Simulation summary

When Ti₂MnPt (Fm-3m, no. 225) is calculated with DFT-r2SCAN, the formation energy is -0.54 eV per atom.

When Rb₄Cu₃Br₁₀ (I4/mmm, no. 139) is calculated with r²SCAN+rVV10, the formation energy is -1.17 eV per atom.

When Sr₆Ni₂RuO₁₂ (C2/m, no. 12) is calculated with r²SCAN+U, the site moments (Ni) is 1.07 μB and the site moments (Ru) is 1.31 μB.

When YScTl2Te4 (P2/m) is calculated with DFT-r2SCAN, the bulk modulus is 35 GPa.

When Ca4BiPO (I4mm) is calculated with DFT-r2SCAN, the strongest infrared line is 378 cm-1, the strongest infrared line's intensity is 1271 km/mol, the total infrared intensity is 4495 km/mol and the highest polar longitudinal frequency is 418 cm-1.

When WRuIr2 (Cmcm) is calculated with DFT-r2SCAN, the elastic Debye temperature is 461.7 K.

We ran BLYP on BaLa2ZnO5 (I4/mcm) and found that its electronic permittivity is 4.62.

When Ba₂PtCu (P2₁/m, no. 11) is calculated with DFT-r2SCAN, the formation energy is -0.47 eV per atom.

We ran GFN1-xTB (tight binding) on ZrW₂S₄Se₂ (P-3m1, no. 164) and found that its density of states within about 0.2 eV of the Fermi level is 0.423 states/eV per atom.

We ran r²SCAN+rVV10 on R-3 CaPdF₆(01-12)/P4₂/mnm Bi₂MgO₆(101) and found that its work of separation is 0.85 J/m², its shortest distance across is 2.02 Å and its interface dipole is -0.10 eV.

When Ta6Nb5Rh (Immm) is calculated with DFT-r2SCAN, the elastic constant (C44) is 52.9 GPa, the elastic constant (C55) is 65.9 GPa and the elastic constant (C66) is 51.5 GPa.

We ran MACE-MPA-0 (machine-learned potential) on MgLaNi₂P₂ (P-3m1, no. 164) and found that its bulk modulus is 91 GPa.

We ran DFT-PBEsol on dolomite-type SrMgC₂O₆ and found that its formation energy is -2.25 eV per atom.

When P6₃/mmc Ti₂GaN(0001)/I4mm BaSrTi₂O₆(100) [perovskite (110)] is calculated with r²SCAN+rVV10 (remark: this method failed a lab check: work of separation), the work of separation is 2.66 J/m².

When CaSiN2 (Cmce) is calculated with DFT-HSE06, the calculated band gap is 3.42 eV. Experimentally, CaSiN2 (Pbca) has an optical gap of 4.5 eV (at an unstated temperature, by diffuse reflectance).

When Zr₃Ru₂Pt (P4/mmm, no. 123) is calculated with DFT-r2SCAN, the resistivity times mean free path along worst axis is 12.9 ×10⁻¹⁶ Ω m².

When Pu₂RhCu₃ (R-3m, no. 166) is calculated with DFT-r2SCAN, the states at the Fermi level is 0.81 per eV per atom.

When the (101) surface plane of SrLa₂Ta₂N₆ (I4/mmm, no. 139) (top layer TaN, then N, from the bulk band edges) is calculated with DFT-r2SCAN, the surface electron affinity is 3.17 eV.

We ran DFT-r2SCAN on TbRhO3 (Pnma) (at 600 K) and found that its lattice thermal conductivity (a) is 3.0 W/(m K), its lattice thermal conductivity (b) is 2.6 W/(m K) and its lattice thermal conductivity (c) is 2.5 W/(m K).

We ran r²SCAN+rVV10 on Fm-3m Au(111)/P6₃/mmc GaS(0001) (remark: this method failed a lab check: work of separation) and found that its work of separation is 0.481 J/m².

When K₂Cu₂ZrTe₄ (C222, no. 21) is calculated with r²SCAN+rVV10, the electrons per atom (filled shells, Te 5s) is 1.8, the band centre from the valence band top (filled shells, Te 5s) is -11.00 eV, the electrons per atom (filled shells, Te 5p) is 4.7 and the band centre from the valence band top (filled shells, Te 5p) is -2.55 eV.

We ran r²SCAN+rVV10 on Ag₃TaSe₂S₂ (Cmm2, no. 35) (at 300 K) and found that its lattice thermal conductivity within one 100 nm grain (a) is 0.90 W/(m K), its lattice thermal conductivity within one 100 nm grain (b) is 1.0 W/(m K) and its lattice thermal conductivity within one 100 nm grain (c) is 0.93 W/(m K).

We ran DFT-r2SCAN on La5Ni5Cu2 (C2/m) and found that its volume is 21.1 Å³ per atom.

We ran r²SCAN shifted to the HSE06 gap on Rb₃Sr₂TaO₆ (C2/m, no. 12) and found that its refractive index at long wavelengths is 1.84, its electronic permittivity is 3.37, its refractive index at 589 nm is 1.87, its birefringence at long wavelengths is 0.026, its birefringence at 589 nm is 0.026 and its Abbe number is 35.